| Compound | Symmetry | Case | Method | Remark | Result | expt. |
|---|---|---|---|---|---|---|
| Sr2Zn4GaSn3 | P-4m2 | - | r2SCAN | - | unscreened plasma energy of free electrons 4.44 eV; least unscreened plasma energy over polarisations 1.86 eV; lowest plasmon 12.33 eV; sunlight absorbed by an opaque piece 43 %; daylight through a 10 nm film 18 %; width of hyperbolic range 0.24 eV | - |
| GeLi2Se4Zn | Pc | Na-on-Li substitution (site 1 of 2), 1 in 8 | DD-r2SCANH | - | calculated widest gap near the Fermi level 3.459 eV; calculated gap between filled and empty levels 3.459 eV | undoped GeLi2Se4Zn (monoclinic, Pc): band gap 2.5 eV (approximate value) |
| Cs2O3Po | P-3 | - | r2SCAN+rVV10 | - | formation energy -1.47 eV/atom | - |
| L12 FePt3 | Pm-3m | - | r2SCAN | - | vibrational free energy (50 K) 24 meV/atom; vibrational free energy (100 K) 20 meV/atom; vibrational free energy (200 K) -3 meV/atom; vibrational free energy (298 K) -37 meV/atom; vibrational free energy (600 K) -185 meV/atom; vibrational free energy (1000 K) -441 meV/atom | - |
| CaO13P3Sn3 | P2_1/m | - | r2SCAN | - | states at the Fermi level per eV per atom of its element (Ca 3d) 0.003; states at the Fermi level per eV per atom of its element (Sn 5s) 0.16; states at the Fermi level per eV per atom of its element (Sn 5p) 0.020; states at the Fermi level per eV per atom of its element (P 3p) 0.005; states at the Fermi level per eV per atom of its element (O 2p) 0.025 | - |
| delta-Gd6O12U | - | - | HISS | - | calculated band gap 4.25 eV | - |
| N4Pr2Pu | Pbam | - | r2SCAN | - | formation energy -1.39 eV/atom | - |
| AgPuO4 | C2/m | - | r2SCAN+U | - | largest spin moment within a sphere 1.64 μB | - |
| Cr2PdS4 | Fd-3m | - | r2SCAN with spin–orbit coupling | - | orbital moments (spins along a, Pd) 0.057 μB; orbital moments (spins along a, Cr) -0.015 μB | - |
| Nb2Co12P7 | P-6 | - | r2SCAN | - | nearest neighbours (Co–P) 2.12 Å; nearest neighbours (Nb–P) 2.72 Å | - |
| Ca5N5Ta | Pbcm | - | r2SCAN | - | highest phonon frequency 830 cm-1; highest longitudinal phonon frequency at gamma 830 cm-1; mean phonon frequency 313 cm-1; Debye temperature of the mean phonon frequency 600 K; widest phonon gap 123 cm-1; zero point energy 58.2 meV/atom | - |
| Mo6NbS8 | P1 | - | PBEsol | - | density 5.74 g/cm³; states at Fermi level 0.47 per eV per atom | - |
| elpasolite cesium sodium indium chloride | - | - | r2SCAN+rVV10 | without LO-TO splitting | highest zone-center phonon frequency 298 cm-1 | highest zone-centre phonon 292 cm⁻¹ (powder, Raman spectroscopy) |
| orthorhombic perovskite calcium hafnium sulfide | - | N-on-S substitution, site 4c at 0.47 0.25 0.62, in the growth that favours it most | r2SCAN with HSE06 band edges | - | formation energy with Fermi level at valence band top (charge +3) 1.28 eV; formation energy with Fermi level at valence band top (charge +2) 1.80 eV; formation energy with Fermi level at valence band top (charge +1) 2.54 eV; formation energy with Fermi level at valence band top (charge -1) 2.67 eV | - |
| Hf2OZr2 | P4/mmm | - | r2SCAN | - | volume 18.5 Å³/atom | - |
| B2MgO5Sr | P2_1/c | Be-on-B substitution, site 4e at 0.18 0.09 0.43 | r2SCAN with HSE06 band edges | - | zero phonon line (electron capture at charge 0) 5.00 eV; relaxation energy (electron capture at charge 0) 1.31 eV; mean phonon energy (electron capture at charge 0) 73 meV; lower bound on the Huang Rhys factor (electron capture at charge 0) 17.8; emission peak if radiative (electron capture at charge 0) 3.69 eV | - |
| AlSc6Si2 | Immm | - | r2SCAN | - | density 3.14 g/cm³ | - |
| Ca2ScIn3 | Cmmm | - | r2SCAN | - | mean Bader charge (Ca) 1.30 e; mean Bader charge (Sc) 1.38 e; mean Bader charge (In) -1.32 e | - |
| Bi2CuZr6 | P-62m | - | r2SCAN | - | mean Bader charge (Zr) 0.91 e; mean Bader charge (Cu) -2.02 e; mean Bader charge (Bi) -1.72 e | - |
| melt-quenched amorphous WO3 | - | F-on-O substitution | HSE06 | this method failed its lab check; a learned potential made the glass | standard deviation over sites of the transition level above valence band (+1/0) 0.24 eV | - |
| Cu3Ni2Pt2 | C2/m | - | r2SCAN with spin–orbit coupling | - | orbital moments (spins along b, Pt) 0.059 μB | - |
| Ba2I2O | Ibam | - | r2SCAN+rVV10 | - | rms displacement along one axis at 0 K (Ba) 0.043 Å; rms displacement along one axis at 0 K (O) 0.064 Å; rms displacement along one axis at 0 K (I) 0.048 Å | - |
| AgC2K | P4/mmm | - | r2SCAN | - | energy above hull 346 meV/atom; cohesive energy 4.42 eV/atom; density 2.97 g/cm³ | - |
| AlAsPTl | Cm | - | HISS+SOC | - | calculated smallest direct gap 1.171 eV | - |